Within PBEsol, nordenskiöldine (CaB2SnO6) is found to have a calculated smallest direct gap of 4.244 eV. Within GW (G₀W₀@PBE), tetragonal ScGaAl2N4 (space group #82) is found to have a calculated smallest direct gap of 4.485 eV. MgZnO2 (space group P3m1) (-2% biaxial strain in the (0001) plane) was studied in HSE06@PBE, where its calculated smallest direct gap equals 3.608 eV. Measurements on MgZnO2 (alloy, P63mc) find a band gap of 4.5 eV (film). Within optB88-vdW, CaC2 (space group I4/mmm) (+2.4% biaxial strain in the (100) plane) is found to have a calculated smallest direct gap of 2.420 eV.